Simulation summary

Task: estimate the LDA result for ordered HgTe₀.₂₅S₀.₇₅ (space group P4̄3m).
Answer: transverse elastic wave velocity in the polycrystal 1.333 km/s and Debye temperature from elastic wave velocities 149.8 K

Q: What does PET-OMAD-S (machine-learned potential) give for ordered InSb₀.₅As₀.₅ (space group P4̄m2)?
A: The transverse elastic wave velocity in the polycrystal is 1.955 km/s and the Debye temperature from elastic wave velocities is 206.0 K.

Task: estimate the LDA result for CaScSiH (space group P6̄m2).
Answer: transverse elastic wave velocity in the polycrystal 3.354 km/s and Debye temperature from elastic wave velocities 426.4 K

Q: What does PET-OMAD-S (machine-learned potential) give for Al₃Cu (space group Pm3̄m)?
A: The transverse elastic wave velocity in the polycrystal is 2.878 km/s and the Debye temperature from elastic wave velocities is 391.8 K.

Task: estimate the PET-OMAD-S (machine-learned potential) result for CaPb₃Te₄ (space group Pm3̄m).
Answer: transverse elastic wave velocity in the polycrystal 1.691 km/s and Debye temperature from elastic wave velocities 175.0 K

Task: estimate the GGA-PBEsol result for GaAl₂N₃ (space group P3m1) (-2% (0001) biaxial strain).
Answer: transverse elastic wave velocity in the polycrystal 5.097 km/s and Debye temperature from elastic wave velocities 773.6 K

Q: What does GGA-PBEsol give for GaAl2AsSb2 (space group I-4m2)?
A: The transverse elastic wave velocity in the polycrystal is 2.670 km/s and the Debye temperature from elastic wave velocities is 295.3 K.

Q: What does GGA-PBEsol give for alpha-gallium(III) nitride (-0.8% (112̄0) biaxial strain)?
A: The transverse elastic wave velocity in the polycrystal is 4.161 km/s and the Debye temperature from elastic wave velocities is 615.4 K.
Experiment gives unstrained GaN (P63mc) a transverse speed of sound of 4.44 km/s (from the single-crystal elastic constants). Experiment gives unstrained GaN (wurtzite, P63mc) a Debye temperature of 600 K.

Task: estimate the GGA-PBEsol result for lonsdaleite silicon (ε_[112̄0] = +1.5%, uniaxial).
Answer: transverse elastic wave velocity in the polycrystal 5.106 km/s and Debye temperature from elastic wave velocities 618.1 K
When unstrained Si (Fd-3m) is measured, the transverse speed of sound is 5.35 km/s (298 K, isotropic average from elastic moduli). When unstrained Si (diamond, Fd-3m) is measured, the Debye temperature is 640 K (300 K).

Q: What does GGA-PBEsol give for wurtzite aluminum antimonide?
A: The transverse elastic wave velocity in the polycrystal is 2.578 km/s and the Debye temperature from elastic wave velocities is 277.3 K.
Experiment gives AlSb (F-43m) a transverse speed of sound of 2.84 km/s. Experiment gives AlSb (zincblende, F-43m) a Debye temperature of 292 K (300 K).

Task: estimate the GGA-PBEsol result for TaW2 (space group Fmmm).
Answer: transverse elastic wave velocity in the polycrystal 2.517 km/s and Debye temperature from elastic wave velocities 331.2 K

Q: What does LDA give for AlB₂P₂As (space group I4̄m2)?
A: The transverse elastic wave velocity in the polycrystal is 5.192 km/s and the Debye temperature from elastic wave velocities is 697.8 K.

Task: estimate the PET-OMAD-S (machine-learned potential) result for ordered Mg₀.₅Zn₀.₅S (space group P4̄m2).
Answer: transverse elastic wave velocity in the polycrystal 2.740 km/s and Debye temperature from elastic wave velocities 332.9 K

Q: What does PET-OMAD-S (machine-learned potential) give for CuAgIn₂Te₄ (space group I4̄)?
A: The transverse elastic wave velocity in the polycrystal is 1.621 km/s and the Debye temperature from elastic wave velocities is 171.8 K.

Task: estimate the PET-OMAD-S (machine-learned potential) result for dolomite CaMgC₂O₆ (space group R3̄).
Answer: transverse elastic wave velocity in the polycrystal 3.925 km/s and Debye temperature from elastic wave velocities 593.3 K
In the lab, it shows a transverse speed of sound of 4.12 km/s (dolomite) and a Debye temperature of 602.5 K (single crystal, 298 K, from elastic constants, Hill average from single-crystal elastic constants, ultrasonic pulse).

Q: What does PET-OMAD-S (machine-learned potential) give for ordered AlAs₀.₅P₀.₅ (space group P4̄m2)?
A: The transverse elastic wave velocity in the polycrystal is 3.546 km/s and the Debye temperature from elastic wave velocities is 422.3 K.

Q: What does PET-OMAD-S (machine-learned potential) give for MgZn3Te4 (space group P-43m)?
A: The transverse elastic wave velocity in the polycrystal is 1.951 km/s and the Debye temperature from elastic wave velocities is 210.6 K.

Task: estimate the PET-OMAD-S (machine-learned potential) result for HfZr₂B₆ (space group R3̄m).
Answer: transverse elastic wave velocity in the polycrystal 5.106 km/s and Debye temperature from elastic wave velocities 775.9 K

Q: What does PET-OMAD-S (machine-learned potential) give for Cu2AlGaSe4 (space group I-4)?
A: The transverse elastic wave velocity in the polycrystal is 2.267 km/s and the Debye temperature from elastic wave velocities is 272.5 K.

Q: What does LDA give for BeZnSe₂ (space group P4̄m2)?
A: The transverse elastic wave velocity in the polycrystal is 2.834 km/s and the Debye temperature from elastic wave velocities is 352.1 K.

Q: What does GGA-PBEsol give for ordered Hf₀.₅Zr₀.₅VN₂ (space group P4/mmm)?
A: The transverse elastic wave velocity in the polycrystal is 4.308 km/s and the Debye temperature from elastic wave velocities is 654.1 K.

Task: estimate the PET-OMAD-S (machine-learned potential) result for Ca₆As₂PI₃ (space group C2/m).
Answer: transverse elastic wave velocity in the polycrystal 2.296 km/s and Debye temperature from elastic wave velocities 245.5 K

Q: What does PET-OMAD-S (machine-learned potential) give for Na₂LiRh₃O₆ (space group C2/m)?
A: The transverse elastic wave velocity in the polycrystal is 3.143 km/s and the Debye temperature from elastic wave velocities is 479.2 K.

Q: What does GGA-PBEsol give for Nb₂FeRuSb₂ (space group P4̄m2)?
A: The transverse elastic wave velocity in the polycrystal is 2.939 km/s and the Debye temperature from elastic wave velocities is 373.0 K.